PtRhO2 (No. 166) / r2SCAN / position of the reflectivity dip 450 nm / reflectance at the dip 37 %
Hf3Ti4C7 (No. 166) / PET-MAD-S 1.6 (machine-learned potential) / formation energy per atom -1.05 eV/atom
VMo2Mn5B2 (No. 127) / r2SCAN / saturation magnetisation μ_0M_s 0.60 T / Fermi-level spin polarization 1 %
Sc2CuGa3 (Pmm2) / r2SCAN / reflectivity (450 nm) 44 % / reflectivity (550 nm) 50 % / reflectivity (633 nm) 54 % / reflectivity (650 nm) 54 %
Sc6AlP2Se3 (No. 12) / r2SCAN / electric field gradient Vzz at Al 2.35 ×10²¹ V/m² / ηQ(Al) 0.32 / abs(CQ) for Al 8.33 MHz / position of the highest-frequency peak in the aluminum NQR spectrum 2.45 MHz / electric field gradient Vzz at P 0.27 ×10²¹ V/m² / ηQ(P) 0.84
Ge (No. 96) / HSE06 + spin-orbit coupling / ratio of a-axis electrical conductivity to relaxation time at 600 K without doping 0.0017 ×10¹⁸ per Ω m s / ratio of a-axis electrical conductivity to relaxation time at 900 K without doping 0.063 ×10¹⁸ per Ω m s / intrinsic c-axis conductivity normalised by the relaxation time τ at 600 K 0.0011 ×10¹⁸ per Ω m s / intrinsic c-axis conductivity normalised by the relaxation time τ at 900 K 0.045 ×10¹⁸ per Ω m s
PbNb(PO4)2 (No. 12) / r2SCAN / number of electrons in occupied 3p states per P atom 1.0 / normalized first moment of the occupied P 3p projected density of states about the VBM -7.91 eV / number of electrons in occupied 2p states per O atom 5.0 / normalized first moment of the occupied O 2p projected density of states about the VBM -5.71 eV
ZrIrSn (P-62c) / r²SCAN0 / formation energy per atom -1.02 eV/atom
ZrNiPt (No. 63) / r2SCAN / theoretical electronic band gap Eg with SOC included 0.00 eV
Tl2UCl5F (No. 8) / r²SCAN+rVV10 / number of electrons in occupied 6s states per Tl atom 2.0 / normalized first moment of the occupied Tl 6s projected density of states about the VBM -4.70 eV / number of electrons in occupied 6p states per Tl atom 0.5 / normalized first moment of the occupied Tl 6p projected density of states about the VBM -3.95 eV / number of electrons in occupied 6d states per U atom 1.6 / normalized first moment of the occupied U 6d projected density of states about the VBM -4.68 eV
Ti3In2Al (P4/mmm) / PBEsol / bulk modulus 113 GPa
Hg2CrTa2Se6 (No. 12) / r²SCAN+rVV10 / total magnetic moment per atom 0.18 μB/atom
Bi2Te2S (No. 11), at T = 300 K / r²SCAN+rVV10 / size of cubic forces relative to harmonic forces in per cent for classical thermal motion 23 / percentage share of four-phonon interactions in the scattering of heat-conducting phonons 14 / percentage of lattice thermal conductivity from wave-like tunnelling 18
LaAuO3 (010) (No. 57) / r2SCAN / surface energy per unit area 0.93 J/m2
SiO2 (No. 152) / r²SCAN+rVV10 / shear modulus G 45 GPa / Young's modulus of elasticity 100 GPa; vs measured: shear modulus = 44.3 GPa (295 K, Voigt-Reuss-Hill average of measured elastic constants), Young's modulus = 76 GPa (quartz, single crystal, whisker, along whisker axis)
Ca4CuGa (No. 97) / r2SCAN / plasma frequency ωp 3.53 eV / root-mean-square Fermi velocity 4.11 ×10⁵ m/s / ρ0 × λ 18.1 ×10⁻¹⁶ Ω m² / lowest free-carrier plasma energy 3.00 eV / maximum Drude plasma frequency 4.41 eV / ρλ along the most favorable axis 14.8 ×10⁻¹⁶ Ω m²
CaScPt (Pnma) / r2SCAN / Ca 3d projected DOS at the Fermi level (states/eV per Ca atom) 0.42 / Sc 3d projected DOS at the Fermi level (states/eV per Sc atom) 1.35 / Pt 5d projected DOS at the Fermi level (states/eV per Pt atom) 0.12
CrFeNi14 (P4/mmm), Pd substituting for Ni (site 1 of 5), 1 in 28 / r2SCAN / unit-cell edge length a 4.982 Å / lattice parameter c 7.041 Å / mean dopant-site bond length (CN = 12) 2.534 Å / relative change in mean atomic volume 1.540 %
MoSi3C4 (P3m1) / MS-PBEl / theoretical energy gap 0.00 eV
SrAl2SnO6 (No. 123) / r2SCAN / mean atomic volume 10.2 A^3/atom
Cs5H3Br2 (C2/m) / r²SCAN+rVV10 / theoretical energy gap 3.12 eV
Mn3In2Cl8 (No. 12) / r²SCAN+U+rVV10 (remark: without LO-TO splitting) / ω_max(Γ) 248 cm-1
BaZn2As2 (P-3m1) / r2SCAN / first moment of the normalized barium partial phonon density of states 90 cm-1 / first moment of the normalized zinc partial phonon density of states 123 cm-1 / first moment of the normalized arsenic partial phonon density of states 153 cm-1
NiAgCu3 (No. 44), (001)-plane biaxial strain: +3% / AM05 / density of states within about 0.2 eV of the Fermi energy 0.432 states/eV per atom
Hf4PdAl (No. 97) / HSE06 / lowest q = 0 optical phonon frequency ν_opt (minus sign if imaginary) 62.67 cm-1
V3CrGa2C2 (No. 156) / r2SCAN / plasma frequency ωp 1.95 eV / root-mean-square Fermi velocity 1.73 ×10⁵ m/s / ρ0 × λ 25.1 ×10⁻¹⁶ Ω m² / lowest free-carrier plasma energy 1.17 eV / maximum Drude plasma frequency 2.23 eV / ρλ along the most favorable axis 19.7 ×10⁻¹⁶ Ω m²
Cu2ZnGeTe4 (No. 82), H interstitial defect, under the most favorable growth conditions for the defect / r²SCAN+rVV10 with HSE06 band edges / formation energy (EF = Eg/2) 1.84 eV
LiAsTeO6 (P-31c) / the RPA on the volume (on r²SCAN's orbitals) / RPA atomic volume 11.02 A^3/atom
VNbCo6 (No. 187) / HSE06 / density of states within about 0.2 eV of the Fermi energy 0.473 states/eV per atom
HfTa2Nb2C5 (010) (No. 12), thickness t = 9.0 Å / r2SCAN / density of states within about 0.2 eV of the Fermi energy 0.295 states/eV per atom
Cu2O (P43212) / PBEsol / mean atomic volume 12.4 A^3/atom; vs measured: Cu2O (Pn-3m): volume = 12.97 Å³/atom (diffraction)
Rb3AsCl6 (No. 14) / r²SCAN+rVV10 / density-of-states mass of conduction electrons 2.7 m_0 / effective density of states in the conduction band at 300 K 1.1e+20 cm^-3 / CB1–CB2 separation 0.00 eV / mh 4.0 m_0 / hole density-of-states effective mass 4.9 m_0 / Nv at 300 K 2.7e+20 cm^-3